Calculated properties

Calculations on C12H14MnN4O14 (space group P-1) (at 1.5 GPa) with r²SCAN+rVV10 yield a volume of 8.6 Å³ per atom. When C12H14MnN4O14 (P-1) at ambient pressure is measured, the volume is 9.99 Å³/atom (297 K, diffraction).
Calculations on HfV₃O₆ (space group P1) with r²SCAN+U yield a volume of 10.9 Å³ per atom.
With r²SCAN+D3(BJ)+SOC, we obtain for HfIrIn₅ (space group P4/mmm) a volume of 21.3 Å³ per atom.
Calculations on BaSr₂Cu₂ (space group P4/mbm) with r²SCAN yield a volume of 33.1 Å³ per atom.
Calculations on Cr₂Ir₂CoNi (space group Pm) (1 + 1 superlattice) with PBEsol yield a volume of 11.8 Å³ per atom.
With r²SCAN, we obtain for YAuSi (space group P-6m2) a volume of 20.8 Å³ per atom. In experiments on YAuSi (P63mc), the volume is 20.03 Å³/atom (diffraction).
Calculations on BiIn₄SnS₈ (space group R3m) with r²SCAN+rVV10 yield a volume of 25.5 Å³ per atom.
Calculations on HfTi₂VN₄ (space group P3m1) with LDA yield a volume of 9.4 Å³ per atom.
Calculations on Ra₄Ba₄PtHf₇O₂₄ (space group P3m1) with r²SCAN+rVV10 yield a volume of 14.9 Å³ per atom.
Calculations on La₃BiO₂ (space group I4/mmm) with r²SCAN+rVV10 yield a volume of 23.6 Å³ per atom.
Calculations on Cu₅RuO₄ (space group P4/mmm) with r²SCAN yield a volume of 11.9 Å³ per atom.
With PBEsol, we obtain for Cu2InAlO4 (space group P2/m) (+0.5% biaxial strain in the (100) plane) a volume of 11.8 Å³ per atom.